DFT results

tetragonal Zn5Mo4 (space group I4/mmm, #139) | r2SCAN | volume 14.6 Å³ per atom
monoclinic ordered Hf0.75Ti0.25RhSi (space group Pm, #6) | HSE06 | volume 15.2 Å³ per atom
Ag3FeV2O8 (space group C2/c) | r2SCAN+U | volume 12.8 Å³ per atom; vs measured: volume 12.84 Å³/atom (293 K, diffraction)
monoclinic CePb2NaS4 (space group P2/m, #10) | r2SCAN+rVV10 | volume 25.3 Å³ per atom
CoNi4Ag3 (space group Cmmm) | PET-OMat-S (machine-learned potential) | volume 13.3 Å³ per atom
NiAs-type BaO | r2SCAN | volume 20.5 Å³ per atom
cubic Zr4O (space group Pm-3m, #221) | r2SCAN+rVV10 | volume 18.7 Å³ per atom
tetragonal PtHf2H2 (space group I4/mmm, #139) | HSE06 | volume 12.6 Å³ per atom
monoclinic ordered Cs0.5Rb0.5FeI4 (space group C2/m, #12) | r2SCAN+U+rVV10 | volume 45.6 Å³ per atom
WMo2O6 (space group P42/mnm) | r2SCAN | volume 11.1 Å³ per atom
tetragonal Rh2HfEu (space group P4/mmm, #123) | r2SCAN | volume 19.3 Å³ per atom
orthorhombic TiCaRbF6 (space group Imma, #74) | r2SCAN+U | volume 16.0 Å³ per atom
rhombohedral Ac3LaCs4Te8 (space group R-3m, #166) | r2SCAN+rVV10 | volume 44.9 Å³ per atom
trigonal IrTeF (space group P3m1, #156) | PET-MAD-S 1.6+D3(BJ) (machine-learned potential) | volume 18.6 Å³ per atom
KBS3 (space group P21/c) | r2SCAN | volume 22.6 Å³ per atom
orthorhombic Zn4ScGe2 (space group Pnma, #62) | r2SCAN | volume 17.1 Å³ per atom
tetragonal CuWTi (space group I4mm, #107) | HSE06 | volume 14.6 Å³ per atom
triclinic C20H20Cl14Hg3N4 (space group P-1, #2) | r2SCAN+rVV10 | volume 14.4 Å³ per atom
trigonal ordered Cd0.75Mg0.25Se0.5Te0.5 (space group P3m1, #156) | LDA | volume 30.0 Å³ per atom
triclinic C5H4CdN10 (space group P-1, #2) | r2SCAN+rVV10 | volume 11.1 Å³ per atom; vs measured: volume 11.78 Å³/atom (298 K, diffraction)
trigonal Sn2AuPd2 (space group P3m1, #156) | r2SCAN-L | volume 20.1 Å³ per atom
monoclinic Ti5Ni3Li4O16 (space group P2/m, #10) | r2SCAN+U | volume 10.3 Å³ per atom
rhombohedral Ni9ZnSi2AsO16 (space group R-3m, #166) | r2SCAN+U | volume 9.7 Å³ per atom
triclinic ordered Mn2Zr0.5Ti0.5Se4 (space group P-1, #2) | PBEsol | volume 19.3 Å³ per atom
trigonal CrYbPoO6 (space group P-31c, #163) | r2SCAN | volume 12.6 Å³ per atom
orthorhombic AuPd3Mg2 (space group Cmmm, #65) | r2SCAN | volume 15.9 Å³ per atom
B2 AlRu | rev-vdW-DF2 | volume 13.4 Å³ per atom; vs measured: volume 13.39 Å³/atom (diffraction)
orthorhombic AuY4Se3 (space group Cmmm, #65) | r2SCAN | volume 24.7 Å³ per atom
rhombohedral ordered AlAs0.4P0.6 (space group R3m, #160), (0001) in-plane biaxial strain of -1.5% | GFN1-xTB (tight binding) | volume 21.0 Å³ per atom
cubic Ir2AgS4 (space group Fd-3m, #227) | r2SCAN | volume 18.6 Å³ per atom
monoclinic NiCoTi4P2 (space group Pm, #6) | r2SCAN | volume 13.8 Å³ per atom
monoclinic MgLi2SiS2Te2 (space group C2, #5) | SG4 | volume 23.9 Å³ per atom